Within HSE, Na2HgCdF8 [P-1] is found to have a max. abs. magnetic moment per Hg atom (within atomic spheres) of 0.34 μ_B, a max. abs. magnetic moment per F atom (within atomic spheres) of 0.20 μ_B and a max. abs. magnetic moment per Cd atom (within atomic spheres) of 0.19 μ_B.
CsRb2Bi2Cl9 [P-3m1] was studied in r2SCAN shifted to the HSE06 gap + SOC, where its threshold energy for direct absorption of 1 per micrometer equals 2.85 eV, its calculated excess of the optical onset over the energy gap equals 0.16 eV, its threshold energy for direct absorption of 10 per micrometer equals 3.10 eV, its direct optical absorption coefficient α at λ = 589 nm equals 0.00 per μm and its ideal solar cell efficiency η (thickness L = 0.5 μm, direct absorption) equals 6.0 %.
Within HSE, the (120) surface of Na3GaB4O9 [P21/m] (ending in O over O, Na and B, from the bulk band edges) is found to have a CBM depth below vacuum of 1.45 eV.
Ag₄S₂F₃ [C2/c, No. 15] was studied in r²SCAN, where its main component Vzz of the EFG tensor at S equals 18.3 ×10²¹ V/m², its electric field gradient asymmetry η at the sulfur nucleus equals 0.42, its modulus of the sulfur nuclear quadrupole coupling e²Qq/h equals 30.7 MHz and its highest S NQR frequency equals 15.8 MHz.
Within r²SCAN, interstitial Ni in Fe6GaB2 [Immm] (remark: with the framework broken) is found to have a Ni binding energy (one added atom) of -1.51 eV.
Within HSE, RbCrP₂Se₂S₅ [C2, No. 5] is found to have a calculated band-gap energy of 2.78 eV.
Ru₄PtGa₅ [P4/mmm, No. 123] was studied in r²SCAN, where its 4p orbital population per Ga atom (occupied states) equals 2.0 and its occupied Ga 4p band centre relative to EF equals -4.28 eV.
Within r²SCAN, NaSn4(PO4)3 [R3c] is found to have a 2p orbital population per O atom (occupied states) of 5.0 and an O 2p-band center vs. VBM (occupied states) of -3.46 eV.
melt-quenched amorphous 60Ga₂O₃-40GeO₂ (mol%) was studied in r2SCAN+rVV10 (remark: a learned potential made the glass; this method failed its lab check; its conductivities tend to be low), where its vibrational thermal conductivity at 100 K in the Allen–Feldman model equals 0.452 W m⁻¹ K⁻¹, its vibrational thermal conductivity at 150 K in the Allen–Feldman model equals 0.605 W m⁻¹ K⁻¹, its vibrational thermal conductivity at 200 K in the Allen–Feldman model equals 0.706 W m⁻¹ K⁻¹, its vibrational thermal conductivity at 250 K in the Allen–Feldman model equals 0.775 W m⁻¹ K⁻¹, its vibrational thermal conductivity at 400 K in the Allen–Feldman model equals 0.885 W m⁻¹ K⁻¹ and its vibrational thermal conductivity at 500 K in the Allen–Feldman model equals 0.919 W m⁻¹ K⁻¹.
cubic Mg₂Sn(111) with a cubic GeTe(111) overlayer was studied in r2SCAN+rVV10, where its separation work equals 0.87 J/m^2, its shortest distance across the interface equals 2.62 Å and its interface dipole equals 1.32 eV.
Within r²SCAN, LaNi [R-3m] is found to have a wavenumber of the lowest-lying optical phonon at the Brillouin zone centre (negative if imaginary) of 27.75 cm-1.
Within r²SCAN, TiNiZn2 [I4/mmm] is found to have a mean imaginary part of the interband dielectric function from 800 to 2500 nm of 34.
LaYW2C3 [Cm] was studied in r²SCAN, where its D(EF) with spin-orbit interaction equals 0.25 per eV per atom and its spin-orbit-corrected cohesive energy E_coh equals 6.86 eV atom⁻¹.
Within MS-PBEl, TiAuAl [P63/mmc] (+0.75% biaxial strain in the (10-10) plane) is found to have a mean atomic volume of 16.4 Å^3/atom.
Within r2SCAN+rVV10 with HSE06 band edges, I4/mmm Li2CN2(101) on Pnma SrCaSn(001) is found to have a VBO (Li₂CN₂ − SrCaSn) of -3.65 eV and a CBO (Li₂CN₂ − SrCaSn) of 0.652 eV.
RuOs₂O₆ [P4₂/mnm, No. 136] was studied in r²SCAN, where its ρ equals 10.08 g/cm³, its E_hull (compound itself excluded from the hull) equals -2 meV atom⁻¹, its cohesive energy equals 5.52 eV atom⁻¹ and its N(EF) equals 0.38 per eV per atom.
Within r2SCAN+rVV10, C₈H₁₂N₂NiO₄S [Pmc2₁, No. 26] is found to have a ΔE_hull of 154 meV atom⁻¹, a cohesive energy of 4.66 eV atom⁻¹ and a ρ of 1.99 g/cm³.
The (110) surface of CaNiPt [Imma, No. 74] (terminated by half a plane of Ca, with NiPt beneath) was studied in r²SCAN, where its workfunction equals 3.23 eV.
Within r2SCAN+rVV10, the (001) surface of dirubidium tetrathiomolybdate [Pnma, No. 62] (Rb-terminated, with 2 S beneath) is found to have a perpendicular relaxation of the outermost rubidium atoms away from the slab's central plane of -0.03 Å.
Within r2SCAN and r2SCAN+rVV10, AuBrF6 [P21] (remark: signs depend on the cell's orientation) is found to have an electro-optic coefficient r52 of -0.14 pm/V and an electro-optic coefficient r41 of 0.00 pm/V.
Within HSE, the N 1s photoelectron line of ordered Sc₀.₂₅Al₀.₇₅N [Cm, No. 8] is found to have a BE relative to the VBM of 393.41 eV.
When ErMnGe (Pnma) is measured, the volume is 19.19 Å³/atom (diffraction). ErMnGe [Pnma] was studied in r²SCAN, where its mean atomic volume equals 19.3 Å^3/atom.
Within HSE, ordered CuI₀.₅Br₀.₂₅Cl₀.₂₅ [I-42m, No. 121] is found to have a calculated band-gap energy of 2.33 eV.
Measurements on BaSO4 (Pnma) find a volume of 14.45 Å³/atom (diffraction). Within HSE, barium sulphate [Pnma, No. 62] is found to have a mean atomic volume of 14.7 Å^3/atom.